First-principles data

Compound & Symmetry & Case & Functional & Remark & Volume [Å³ per atom] & expt. \\
\hline
Rb2HgBr3Cl & Immm & - & r²SCAN+rVV10 & - & 35.1 & - \\
Sn$_{2}$Pt$_{2}$S$_{7}$Te & Cm & - & DFT-HSE06 & - & 23.1 & - \\
Ru$_{4}$Zn$_{2}$SnGe & P4/mmm & - & DFT-PBEsol & - & 14.0 & - \\
YTl$_{2}$BiSe$_{3}$S & Pm & - & DFT-r2SCAN & - & 29.0 & - \\
Mo$_{2}$AsP & Pmn2$_{1}$ & - & DFT-PBEsol & - & 15.0 & - \\
CoNiCuAl$_{2}$ & P3m1 & - & vdW-DF-cx & - & 13.0 & - \\
La$_{3}$Y$_{3}$Zn$_{3}$Al$_{2}$Ga & Imm2 & - & HISS+SOC & - & 25.3 & - \\
Ba7I2Br12 & P-6 & - & r²SCAN+rVV10 & - & 35.2 & - \\
CsRbZn2MnTe4 & Ima2 & - & r²SCAN+rVV10 & - & 33.6 & - \\
CuFe$_{2}$F$_{8}$·2H$_{2}$O & C2/c & - & r²SCAN+U & - & 10.8 & volume 10.84 Å³/atom (diffraction) \\
Sc$_{2}$HfIr$_{2}$ & P$\bar{3}$m1 & - & HSE12s & - & 19.7 & - \\
Hf$_{2}$CSb & R$\bar{3}$m & - & PET-OMat-S (machine-learned potential) & - & 17.7 & - \\
SiO$_{2}$ & Ibam & -3.6% biaxial strain parallel to (010) & rigid-ion Morse (force field) & - & 11.5 & unstrained SiO2 (P3221): volume 13.03 Å³/atom (diffraction) \\
LaAg2Ga2 & I4/mmm & - & SevenNet-l3i5 (machine-learned potential) & doubtful: it relaxed to a cell whose proportions differ from the given one's by over 8% & 21.6 & - \\
θ-TaN & - & -3.6% biaxial strain parallel to (10$\bar{1}$0) & MACE-MPA-0 (machine-learned potential) & - & 10.4 & unstrained TaN (P-6m2): volume 10.78 Å³/atom (diffraction) \\
La3YPSbBi2 & Pm & - & r²SCAN+D3(BJ) & - & 32.3 & - \\
InB$_{3}$N$_{4}$ & P$\bar{4}$3m & at p = 12 GPa & DFT-r2SCAN & - & 7.8 & - \\
SrMo$_{0.75}$Ge$_{0.25}$O$_{3}$ & P4/mmm & random solid solution & r²SCAN+U & - & 12.4 & - \\
ZrCoGe$_{2}$ & P4/nmm & - & DFT-r2SCAN & - & 16.1 & - \\
Ag$_{2}$PbBr$_{4}$ & C2/m & -0.75% biaxial strain parallel to (010) & DFT-r2SCAN & doubtful: it relaxed to a cell whose proportions differ from the given one's by over 8% & 31.4 & - \\
GdPdTl & P$\bar{6}$2m & - & DFT-r2SCAN & - & 22.6 & volume 22.09 Å³/atom (diffraction) \\
Mn3CrTe8 & R-3m & - & r²SCAN+rVV10 & - & 27.0 & - \\
ThRhH4 & P21/m & - & DFT-r2SCAN & - & 10.1 & - \\
NH$_{4}$SbF$_{6}$ & C2/c & - & r²SCAN+rVV10 & - & 10.2 & - \\
Ba$_{2}$Mg$_{12}$Ag$_{5}$ & R$\bar{3}$m & - & DFT-r2SCAN & - & 23.8 & - \\
In$_{2}$Ga$_{2}$S$_{3}$Se & P3m1 & at p = 3 GPa & optPBE-vdW & - & 23.9 & - \\
Rh$_{3}$Bi$_{2}$As$_{2}$ & P2$_{1}$/c & - & DFT-r2SCAN & - & 20.2 & - \\
CrHfVO6 & P42nm & - & r²SCAN+U & - & 10.7 & - \\
Al$_{5}$Sb$_{4}$P & I4/mmm & - & r²SCAN+rVV10 & - & 21.9 & - \\
Co2ZnAl & Fm-3m & - & DFT-r2SCAN & - & 11.5 & - \\
Ga$_{2}$Al$_{2}$PSb$_{2}$As & C2 & - & revPBE0+SOC & - & 25.4 & - \\
TaWZrS$_{6}$ & Cm & - & rev-vdW-DF2 & - & 19.6 & - \\